{"formula": "triclinic Ba1 Mo1 O8 P2", "sg": "P-1", "xc": "r²SCAN+U and HSE06", "high-frequency dielectric constant": 3.11, "ionic dielectric constant ε_ion": 7.85, "refraction index": 1.76, "Δn": 0.081, "sub-gap reflectivity R": 0.076, "clamped-ion polarisability [Å³ per formula unit]": 16.8}
{"formula": "tetragonal Cu3 Ni1 Ti8", "sg": "P4/mmm", "xc": "r²SCAN", "B0 [GPa]": 138}
{"formula": "cubic Ga1 Ni3(1 1 1) surface", "sg": "Pm-3m", "case": "top layer Ga1 Ni3, then Ga1 Ni3", "xc": "r²SCAN", "atom-projected moment m of the Ni atoms closest to the surface [μ_B]": 0.47}
{"formula": "tetragonal molybdenum monoboride", "sg": "I41/amd", "xc": "GGA-PBEsol", "B0 [GPa]": 330, "experiment": "bulk modulus = 311 GPa (powder, angle-dispersive X-ray diffraction in a diamond anvil cell)"}
{"formula": "cubic Au1 Ca1 P1 Sr1", "sg": "F-43m", "xc": "r²SCAN shifted to the HSE06 gap", "static refractive index n(0)": 4.53, "high-frequency dielectric constant": 20.6, "refractive index n (λ = 589 nm)": 3.01, "E_onset (direct absorption, α = 1/μm) [eV]": 1.01, "calculated absorption onset energy minus bandgap [eV]": 0.22, "E_onset (direct absorption, α = 10/μm) [eV]": 1.16}
{"formula": "hexagonal Ga1 N3 Ti4", "sg": "P63/mmc", "case": "neutral Va_N, N-rich chemical potentials", "xc": "r²SCAN", "defect formation enthalpy ΔHf [eV]": 3.43}
{"formula": "Fr2DyAgF6", "sg": "Fm-3m", "xc": "HSE06", "remark": "4f levels left out", "calculated band-gap energy [eV]": 5.10}
{"formula": "monoclinic As1 H1 Sr1", "sg": "P21/m", "xc": "r²SCAN", "zz component of the Sr electric-field-gradient tensor in its principal axis system [×10²¹ V/m²]": -0.64, "asymmetry parameter η of the Sr EFG tensor": 0.45, "Sr quadrupolar coupling constant CQ (absolute value) [MHz]": 4.71, "maximum strontium nuclear quadrupole resonance (NQR) frequency [MHz]": 0.772, "zz component of the As electric-field-gradient tensor in its principal axis system [×10²¹ V/m²]": 27.9, "asymmetry parameter η of the As EFG tensor": 0.00}
{"formula": "monoclinic Nb1 O4 Sb1", "sg": "Cm", "xc": "r²SCAN", "calculated minimum direct energy gap [eV]": 3.45, "calculated SOC-corrected band gap [eV]": 2.74, "experiment": "Nb1 O4 Sb1 (Pna21): band gap = 3.1 eV (powder)"}
{"formula": "Mo(S1−xTex)2 (x = 0.6335)", "sg": "P63/mmc", "case": "randomly substituted solid solution", "xc": "r²SCAN+rVV10", "E_form [eV per atom]": -0.53}
{"formula": "orthorhombic N6 Sr1", "sg": "Fddd", "xc": "GGA-PBEsol", "mean atomic volume [Å3/atom]": 14.7}
{"formula": "trigonal Bi1 Co1 O6 Rh1", "sg": "P312", "xc": "r²SCAN+U", "remark": "metallic, and in good metals electrons carry most of the heat", "Pugh ratio (K/G)": 1.56, "longitudinal wave velocity [km/s]": 5.45, "transverse speed of sound [km/s]": 3.20, "mean sound velocity vm [km/s]": 3.55, "Debye temperature TD [K]": 471, "minimum lattice thermal conductivity κ_min [W/(m·K)]": 1.3}
{"formula": "orthorhombic Ag1 Au1 La1 Y1", "sg": "Amm2", "xc": "r²SCAN", "plasma energy ħω_p [eV]": 3.35, "rms Fermi velocity ⟨v_F²⟩^(1/2) [×10⁵ m/s]": 3.99, "product of resistivity and mean free path [×10⁻¹⁶ Ω m²]": 18.4, "smallest intraband plasma frequency [eV]": 3.18, "ωp,max [eV]": 3.55, "ρλ product along the best axis [×10⁻¹⁶ Ω m²]": 16.4}
{"formula": "tetragonal Al1 Cu1 Se4 Sn1", "sg": "I-4", "case": "Cu_Sn, growth conditions most conducive to defect formation", "xc": "r²SCAN+rVV10 with HSE06 band edges", "E_form at the VBM (q = -2) [eV]": 3.13, "E_form at the VBM (q = -3) [eV]": 4.95}
{"formula": "orthorhombic Au5 Ca6 In1", "sg": "Cmmm", "xc": "r²SCAN", "real part of the dielectric function at 633 nm": -7.5, "Im(ε) at 633 nm": 4.3}
{"formula": "R-3m Bi2Te3(0001)/P-3m1 Cs2PtC2(10-10) interface", "xc": "r²SCAN+rVV10", "work per unit area to separate the interface into two free surfaces [J m-2]": 0.36, "d_min (film–substrate) [Å]": 3.81}